First-principles data

Task: estimate the r2SCAN+U result for MgMnInO4 (space group No. 91).
Answer: nearest-neighbour Mn–O distance 1.95 angstrom, nearest-neighbour Mg–O distance 2.04 angstrom and nearest-neighbour In–O distance 2.05 angstrom

Task: estimate the r2SCAN+rVV10 shifted to the HSE06 gap result for NaPb2LaS4 (space group No. 139).
Answer: ordinary refractive index at 589 nm 3.61 and refractive index n in the crystallographic c direction at λ = 589 nm 3.57

Task: estimate the r2SCAN meta-GGA result for scandium(III) oxide (space group No. 167).
Answer: incompressibility 189 GPa
In the lab, Sc2O3 (Ia-3) shows a bulk modulus of 189 GPa (powder, equation of state).

Task: estimate the r2SCAN meta-GGA result for Y2MnAl3 (space group P63/mmc).
Answer: σ_abs/V for a small spherical nanoparticle in water at λ = 400–700 nm 16 μm²/μm³ and σ_abs/V for a small spherical nanoparticle in water at λ = 700–1350 nm 5.5 μm²/μm³

Q: What does r2SCAN meta-GGA give for La3Ge2Si2 (space group No. 12)?
A: The V/N is 25.1 Å³ per atom.

Task: estimate the r2SCAN meta-GGA result for Pt5Al (space group C2/m).
Answer: bare conduction-electron plasma energy E_p 5.68 eV, lowest principal unscreened plasma frequency 4.21 eV, Q_LSP (−ε′/ε″) at 633 nm 0.58, solar absorptance at zero transmittance 29 %, visible light transmission (VLT) through a 10 nm film 21 % and energy width ΔE of the hyperbolic window 0.00 eV

Q: What does r2SCAN meta-GGA give for orthorhombic sodium tantalum oxide (space group No. 62)?
A: The Ta 5d electron count per atom (filled states) is 2.3, the tantalum 5d band centre (filled states only, valence band top at zero) is -3.59 eV, the O 2p electron count per atom (filled states) is 5.0 and the oxygen 2p band centre (filled states only, valence band top at zero) is -2.12 eV.

Q: What does r2SCAN+D3(BJ) give for Na2HgSiSSe3 (space group No. 8) (cell parameters taken from Ag2HgSiSSe3)?
A: The theoretical VBM–CBM gap is 1.27 eV.

Q: What does r2SCAN meta-GGA give for Li6Mg3Tl (space group No. 11)?
A: The PDOS(E_F) of thallium 6s orbitals per eV per atom of Tl is 0.061 and the PDOS(E_F) of thallium 6p orbitals per eV per atom of Tl is 0.66.

Task: estimate the r2SCAN+rVV10 result for C15H14CoN2O4 (space group P-1).
Answer: second-order elastic constant C44 9.3 GPa, second-order elastic constant C55 29.4 GPa, second-order elastic constant C66 9.4 GPa, second-order elastic constant C14 -4.3 GPa, second-order elastic constant C15 15.0 GPa and second-order elastic constant C16 -1.8 GPa

Q: What does r2SCAN meta-GGA give for CaLa3Ru (space group Cm)?
A: The V/N is 36.4 Å³ per atom.

Task: estimate the r2SCAN+rVV10 with HSE06 band edges result for the InSe(0001) (P-6m2)/Ge(111) interface.
Answer: E_v(InSe) - E_v(Ge) -0.84 eV and E_c(InSe) - E_c(Ge) -0.41 eV

Q: What does rVV10 give for a 2D slab of TaMoSe3Te (space group No. 8) (2-layer slab)?
A: The cleavage energy is 0.46 J m-2.

Task: estimate the r2SCAN meta-GGA result for an Al–La defect pair (Al_Hf–La_Hf) in ordered Hf0.5Zr0.5O2 (space group No. 7) (alloy in an ordered configuration) (remark: the host may rearrange around Al_Hf–La_Hf(+2); the host may rearrange around Al_Hf(+1); the host may rearrange around La_Hf(+1)).
Answer: E_b (positive = bound) for Al_Hf• + La_Hf• ⇌ (Al_Hf-La_Hf)•• 0.87 eV

Q: What does r2SCAN meta-GGA give for NaSr2Co8Be6Si2 (space group No. 123)?
A: The site magnetic moment (max.) is 1.07 μ_B, the volume magnetization μ_0M is 0.00 T, the magnitude of the spin polarization at the Fermi level is 0.00 % and the FM stabilisation energy against the most favourable competing order is -16 meV per magnetic atom.

Task: estimate the r2SCAN meta-GGA result for Na2WO2F4 (space group No. 60).
Answer: W 5d electron count per atom (filled states) 3.0, tungsten 5d band centre (filled states only, valence band top at zero) -3.84 eV, O 2p electron count per atom (filled states) 4.7, oxygen 2p band centre (filled states only, valence band top at zero) -1.55 eV, F 2p electron count per atom (filled states) 5.6 and fluorine 2p band centre (filled states only, valence band top at zero) -2.91 eV

Q: What does r2SCAN meta-GGA give for Ca2CoCuN (space group No. 123)?
A: The Co 3d electron count per atom (filled states) is 7.7, the cobalt 3d band centre (filled states only, Fermi level at zero) is -2.35 eV, the Cu 3d electron count per atom (filled states) is 9.9, the copper 3d band centre (filled states only, Fermi level at zero) is -2.81 eV, the N 2p electron count per atom (filled states) is 4.5 and the nitrogen 2p band centre (filled states only, Fermi level at zero) is -4.54 eV.

Q: What does PBEsol+DMFT give for RbFeO3 (space group No. 166)?
A: The theoretical VBM–CBM gap is 0.00 eV.

Task: estimate the r2SCAN meta-GGA result for KCo2S2 (space group I4/mmm).
Answer: elastic shear modulus 30.4 GPa, Young's modulus 76.5 GPa, Poisson's ratio 0.26, volumetric mass density 3.98 g/cm^3, inverse volume compressibility 51.3 GPa and universal elastic anisotropy (A_U) 0.49

Q: What does r2SCAN+rVV10 give for CaGd2Po4 (space group No. 10)?
A: The absolute local spin moment on Gd including SOC is 7.02 μ_B.

Q: What does TM give for InGaAl3P5 (space group No. 44)?
A: The V/N is 21.1 Å³ per atom.

Task: estimate the r2SCAN+rVV10 result for SmGaSb2 (space group No. 20).
Answer: average Sm Bader charge 1.53 e, average Ga Bader charge 0.04 e and average Sb Bader charge -0.78 e

Q: What does r2SCAN meta-GGA give for YFe7Co5 (space group No. 44)?
A: The Fermi-level density of states is 0.63 per eV per atom.

Q: What does r2SCAN meta-GGA give for Sc3Zn3Al2 (space group Cmcm)?
A: The net magnetization is 0.07 Bohr magnetons per atom.